{"formula": "Al5GaN6", "sg": "P3m1", "case": "-2% axial strain in the [0001] direction", "xc": "r2SCAN meta-GGA", "volume [Å³ per atom]": 10.4}
{"formula": "Ge9Si", "sg": "I-4m2", "case": "-0.8% axial strain in the [110] direction", "xc": "GFN1-xTB (tight binding)", "volume [Å³ per atom]": 24.1}
{"formula": "Mg3Ni6TaV2", "sg": "Cmmm", "xc": "r2SCAN meta-GGA", "volume [Å³ per atom]": 13.0}
{"formula": "BiInO3", "sg": "Pnma", "xc": "DFT (PBEsol)", "volume [Å³ per atom]": 13.7, "measured": "volume 13.99 Å³/atom (diffraction)"}
{"formula": "TlCoMnS3", "sg": "P21/m", "xc": "r2SCAN meta-GGA", "volume [Å³ per atom]": 22.3}
{"formula": "Al8Ir", "sg": "I4/mmm", "case": "-0.75% (110) biaxial strain", "xc": "r2SCAN meta-GGA", "volume [Å³ per atom]": 15.1}
{"formula": "Ba4Cu", "sg": "Pm-3m", "xc": "r2SCAN meta-GGA", "volume [Å³ per atom]": 55.6}
{"formula": "Ag3AuBa2Ge4", "sg": "P-4m2", "xc": "DFT (PBEsol)", "volume [Å³ per atom]": 22.2}
{"formula": "CCdZnZr4", "sg": "P-1", "xc": "HSE06 hybrid DFT", "volume [Å³ per atom]": 19.2}
{"formula": "bismuth-V", "xc": "DFT-LDA", "volume [Å³ per atom]": 29.3, "measured": "Bi (R-3m): volume 35.38 Å³/atom (diffraction)"}
{"formula": "Sn2SbSe4", "sg": "Fdd2", "xc": "DFT (PBEsol)", "volume [Å³ per atom]": 27.8}
{"formula": "Au6AgPd", "sg": "Cmmm", "xc": "DFT (PBEsol)", "volume [Å³ per atom]": 16.6}